Simulation summary

Crystal  Space group  Case  experiment  Functional  Remark  Result
BaPuTiO₆  P-31c  -  -  r2SCAN+U  -  minimum Ti–O interatomic distance 1.97 angstrom; minimum Pu–O interatomic distance 2.06 angstrom; minimum Ba–O interatomic distance 2.71 angstrom
Sr₂AlMoO₆  I4/mmm  -  -  r2SCAN+U  -  bulk modulus B0 184 GPa
KNa₄GaO₄  Pbca  -  -  r²SCAN  -  minimum Ga–O interatomic distance 1.86 angstrom; minimum Na–O interatomic distance 2.27 angstrom; minimum K–O interatomic distance 2.63 angstrom
CaAgAs  P6₃mc  -  -  r²SCAN  -  density of states effective mass for electrons 0.071 m0; CB effective density of states at room temperature 4.7e+17 cm^-3; energy of the next conduction band above the lowest one 0.40 eV; hole effective mass mh* 0.19 m0; valence-band density-of-states effective mass 0.36 m0; 300 K effective density of valence-band states NV 5.4e+18 cm^-3
SrIn4  I4/mmm  -  -  r²SCAN  -  average atomic basin volume of strontium from Bader analysis 23.0 Å3; average atomic basin volume of indium from Bader analysis 30.7 Å3
monoclinic zirconia  -  complex formed by a Ca substitutional on Zr and a Ca substitutional on Zr  -  r²SCAN  the host may rearrange around Ca_Zr–Ca_Zr(-2)  (2-/4-) charge transition level above the VBM 1.20 eV
sodium yttrium sulfide  R-3m  -  -  r²SCAN  -  phonon free energy at 50 K 34 meV atom⁻¹; phonon free energy at 100 K 32 meV atom⁻¹; phonon free energy at 200 K 16 meV atom⁻¹; phonon free energy at 298 K -11 meV atom⁻¹; phonon free energy at 600 K -135 meV atom⁻¹; phonon free energy at 1000 K -358 meV atom⁻¹
Cu₂ZnSiSSe₃  Cm  biaxial ε∥ = -0.8%, (001) plane  -  PET-OMat-S+D3(BJ) (machine-learned potential)  -  lowest zone-centre optic mode frequency (negative when imaginary) 58.57 cm⁻¹
W(111)/Bi₂Se₃ monolayer  -  -  -  r2SCAN+rVV10  the sheet didn't stay whole  unrelaxed work of adhesion 4.622 J/m²; vertical distance between the monolayer and the surface 1.688 angstrom; WF of the contact 4.265 eV; ΔE_vac on adding the sheet 0.767 eV
K₃CuP₂S₇  P2₁/c  -  -  r2SCAN+rVV10  -  heat of formation -0.89 eV/atom
MoO(PO4)  P4/n  -  -  HSE  -  computed band gap 2.74 eV
CaY₃Mg₂  P4/mmm  -  -  r²SCAN  -  crystallographic density Dx 3.17 g/cm^3
pyrochlore indium disilicate  -  biaxial ε∥ = +2%, (001) plane  -  HSE  -  computed direct band gap 3.960 eV; strain energy 11.75 meV atom⁻¹; average in-plane normal stress (+ tensile, − compressive) 9.788 GPa
Ce₃NdPm₂N₆  C2/m  -  -  r²SCAN  -  average atomic basin volume of cerium from Bader analysis 17.7 Å3; average atomic basin volume of neodymium from Bader analysis 17.9 Å3; average atomic basin volume of promethium from Bader analysis 17.4 Å3; average atomic basin volume of nitrogen from Bader analysis 15.3 Å3
Ca₂Ni₂Au  Immm  -  -  r²SCAN  -  minimum Ni–Ni interatomic distance 2.37 angstrom; minimum Ni–Au interatomic distance 2.59 angstrom; minimum Ca–Ni interatomic distance 2.92 angstrom
MgTi₇Al₈  I4/mmm  -  -  r²SCAN  -  modulus of rigidity (G) 77 GPa; Young's modulus E 188 GPa
Y3PtCu3  Imm2  -  -  r²SCAN  -  modulus of rigidity (G) 18.9 GPa; Young's modulus E 52.5 GPa; Poisson's coefficient ν 0.39; crystallographic density Dx 7.45 g/cm^3; bulk modulus of elasticity 80.9 GPa; elastic anisotropy (universal index) 0.31
Ag₂CdO₄  I4₁/amd  -  -  r²SCAN  -  crystallographic density Dx 6.47 g/cm^3; decomposition energy (negative if stable) 115 meV atom⁻¹; cohesive energy Ec 2.93 eV/atom
LiSrScCl₆  P-31c  -  -  r2SCAN+rVV10  -  mh (∥ ab) 16 m0; hole effective mass along the c axis 2.2 m0
WAsO₄  Amm2  -  -  GGA-PBEsol  -  computed band gap 0.00 eV
EuPd₃Al₂  P6/mmm  -  -  r²SCAN  -  interband contribution to ε2 at 0.5 eV 88; interband contribution to ε2 at 0.75 eV 44; interband contribution to ε2 at 1 eV 32; interband contribution to ε2 at 1.25 eV 34; interband contribution to ε2 at 1.5 eV 22; interband contribution to ε2 at 2 eV 13
antiperovskite Sr₃PbO  -  -  volume = 27.32 Å³/atom (diffraction)  r²SCAN  -  atomic volume 27.6 A^3/atom
Hf₂Ni₂Ir₄B  I4/mmm  -  -  r²SCAN  -  ηQ(Hf) 0.00; nickel electric field gradient (Vzz) 1.94 ×10²¹ V/m²; ηQ(Ni) 0.00
CdHgSe2  Cm  (010) surface, 8.7 Å film  -  HISS  -  valence band maximum below the vacuum level 6.30 eV
BaAg₂SiTeS₃  Cm  -  -  HSE  -  computed band gap 1.80 eV
WFe3Si2  P4/mmm  +0.75% uniaxial strain along [100]  -  HSE12  -  lowest zone-centre optic mode frequency (negative when imaginary) 103.2 cm⁻¹
Ba₂PuNbO₆  C2/m  -  -  r2SCAN+U  -  Ba 5p orbital occupancy per atom 5.9; occupied Ba 5p band center relative to the valence band maximum -13.07 eV; Pu 6d orbital occupancy per atom 1.2; occupied Pu 6d band center relative to the valence band maximum -4.52 eV; Pu 5f orbital occupancy per atom 5.3; occupied Pu 5f band center relative to the valence band maximum -0.48 eV
Ba₂Cu₂Cd₂S₅  C2/m  -  -  r²SCAN  -  bulk modulus B0 50 GPa
CaPtO₃  Cmcm  -  -  r2SCAN+rVV10  -  bulk modulus B0 176 GPa
OsO4  I-42m  -  -  ωB97X  -  computed band gap 9.55 eV
Rb₂CsKAg₄S₄  C2/m  biaxial ε∥ = +2%, (100) plane  -  GGA-PBEsol  -  atomic volume 27.0 A^3/atom
hcp Sc  P63/mmc  -  -  r²SCAN  -  highest magnetic moment on any atom 0.45 μB; saturation magnetisation μ_0M_s 0.32 T; Fermi-level spin polarization magnitude 16 %; energy of the lowest non-ferromagnetic order relative to the ferromagnetic state 14 meV per magnetic atom